scheelite-type DyVO4, temperature: 300 K
functional: DFT (r2SCAN)
frequency below which phonons contribute 50% of κL in 100 nm grains: 83 cm-1
frequency below which phonons contribute 90% of κL in 100 nm grains: 293 cm-1

orthorhombic CaZrO3 in Pnma, at 8 GPa
functional: DFT (PBEsol)
volume per atom: 12 Å3/atom
measured: CaZrO3 (Pnma) at ambient pressure: volume = 12.87 Å³/atom (diffraction)

SrN3Cl in P21/m, No. 11
functional: DFT (r2SCAN)
lattice parameter a: 5.411 Å
b lattice parameter: 4.235 Å
c lattice constant: 7.557 Å
crystallographic density Dx: 3.226 g cm⁻³
nearest-neighbor distance averaged over all atoms: 1.859 Å
conventional unit-cell parameter β: 101.1 °

CrF5 in Pbcm, No. 57, neutral Cr vacancy defect (Vac_Cr), Cr-rich growth conditions
functional: r²SCAN+U+rVV10
net magnetic moment change Δμ: 0.0 Bohr magnetons

Sc4BS3 in R-3m, No. 166, spin-orbit: if heavy
functional: anisotropic Eliashberg theory in r²SCAN
anisotropic Migdal–Eliashberg critical temperature Tc (r²SCAN, SOC-corrected where applicable): 15.2 K

TlAlPo2 in I4/mcm, No. 140
functional: r²SCAN shifted to the HSE06 gap + SOC
calculated absorption edge offset above Eg: 0.45 eV
direct absorption onset at α = 10 μm⁻¹: 1.23 eV
direct optical absorption coefficient α at λ = 589 nm: 36 per μm
theoretical maximum power conversion efficiency of a 0.5 μm thick solar cell from direct absorption: 0.5 %

MgBeZn2S4 in R3m, No. 160
functional: DFT (PBEsol)
harmonic mean of the directional hole effective masses: 0.522 m0
isotropic shear modulus μ (Hill approximation): 30.60 GPa
Hill-averaged Young's modulus: 80.81 GPa
C11: 121.2 GPa
C12: 52.25 GPa

NiAuZn4 in C2/m, No. 12
functional: DFT (r2SCAN)
partial DOS of Ni 3d states at EF per eV and Ni atom: 0.56
partial DOS of Au 5d states at EF per eV and Au atom: 0.066
partial DOS of Zn 3d states at EF per eV and Zn atom: 0.007

cubic CsHgCl3
functional: r²SCAN+rVV10
threshold photon energy ħω_ib for interband absorption: 2.66 eV
solar absorptance of an opaque sample: 86 %
visible light transmittance of a 10 nm film: 87 %
average imaginary part of the interband relative permittivity (800–2500 nm): 0.07

α-spodumene (LiAlSi2O6), substitutional N on the O site (N_O), 8f site, fractional coordinates 0.11, 0.42, 0.14
functional: r²SCAN with HSE06 band edges
remark: further charges may be stable
emission FWHM at room temperature for electron capture in charge state 0: 0.91 eV

HfMn3 in P3m1, No. 156
functional: DFT (r2SCAN)
volume per atom: 16 Å3/atom

ZrPd2Cd in Fm-3m, No. 225
functional: DFT (r2SCAN)
bare plasma frequency ωpl: 5.20 eV
root mean square (RMS) electron velocity on the Fermi surface: 5.43 ×10⁵ m/s
product of electrical resistivity ρ and carrier mean free path λ: 10.2 ×10⁻¹⁶ Ω m²

Pb2VO(SeO3)3 in P21/c, No. 14
functional: r²SCAN+U
absolute value of the spin moment μS at the V site (SOC included): 0.74 Bohr magnetons
spin contribution to the total magnetic moment with SOC: 1.00 μB per formula unit

LiBa2ReH6 in Fm-3m, No. 225
functional: DFT (r2SCAN)
crystallographic density Dx: 6.04 g cm⁻³
decomposition energy (negative if stable): 92 meV/atom
E_coh: 3.16 eV/atom

Ta2WVC4 in Pmm2
functional: WC
mean density of states in a window of roughly ±0.2 eV centred on EF: 0.774 states/eV per atom

Zn2Sn2As3P in C2, No. 5
functional: r²SCAN + SOC
remark: The undoped crystal's own electrons and holes change the coefficient by 10 μV/K or more up to 10¹⁸ per cm³ at 600 K and up to 10¹⁹ at 900 K, and the second set's often at heavier doping and lower temperature too. Those values hang on the gap, and on giving electrons and holes the same relaxation time. r2SCAN usually makes a gap too narrow. HSE06 gives these bands a gap of 0.95 eV
intrinsic electron or hole concentration at room temperature: 5.5e+13 per cm³
intrinsic electron or hole concentration at 600 K: 3.4e+16 per cm³
intrinsic electron or hole concentration at 900 K: 4.4e+17 per cm³

Zr6Bi2Te in Amm2, No. 38
functional: DFT (r2SCAN)
bandwidth of hyperbolic dispersion: 0.00 eV
average imaginary part of the interband relative permittivity (800–2500 nm): 36

gamma-InSe in R3m, Se vacancy, site 3a at 0 0 0.49
functional: r²SCAN+rVV10 with HSE06 band edges
unpaired-spin count for q = 0: 0.00
unpaired-spin count for q = -1: 1

Ba3AlO5 in I4/mcm
functional: DFT (r2SCAN)
ΔEf: -2.9 eV/atom

Mn2Pd9Ag in P4/mmm, No. 123
functional: DFT (r2SCAN)
average Bader charge of Mn: 0.98 e
average Bader charge of Pd: -0.24 e
average Bader charge of Ag: 0.16 e

Ta4Ni2C in Fd-3m, No. 227
functional: DFT (r2SCAN)
ratio of absorption cross-section to particle volume for a small sphere suspended in water at wavelengths of 400 to 700 nm: 11 μm²/μm³
ratio of absorption cross-section to particle volume for a small sphere suspended in water at wavelengths of 700 to 1350 nm: 4.8 μm²/μm³

Ba2SeF2 in I4/mmm, No. 139, temperature: 600 K
functional: r²SCAN+rVV10
percentage ratio of third-order to harmonic forces under classical thermal sampling: 28
percentage share of four-phonon interactions in the scattering of heat-conducting phonons: 22
coherence contribution to lattice thermal conductivity in percent: 8

HfTi2PtN in P4/mmm, No. 123
functional: DFT (r2SCAN)
average Bader charge of Hf: 1.78 e
average Bader charge of Ti: 1.47 e
average Bader charge of Pt: -2.70 e
average Bader charge of N: -2.03 e

La3Se4 in R-3m, No. 166
functional: hybrid DFT (HSE06)
calculated bandgap: 0.0 eV
measured: La3Se4 (I-43d): band gap = 0 eV (a metal, no gap)